{"compound": "Ba5Co5O14", "space_group": "C2", "method": "r2SCAN+U", "bulk elastic modulus [GPa]": 108}
{"compound": "AuAsS", "space_group": "P2₁/m", "method": "r2SCAN+rVV10", "bulk elastic modulus [GPa]": 40}
{"compound": "TaTi₃Au₂", "space_group": "Amm2", "method": "PET-OMAD-S (machine-learned potential)", "bulk elastic modulus [GPa]": 146}
{"compound": "orthorhombic BaF₂", "measured": "bulk modulus = 51 GPa (powder, X-ray diffraction in helium)", "method": "r²SCAN", "bulk elastic modulus [GPa]": 61}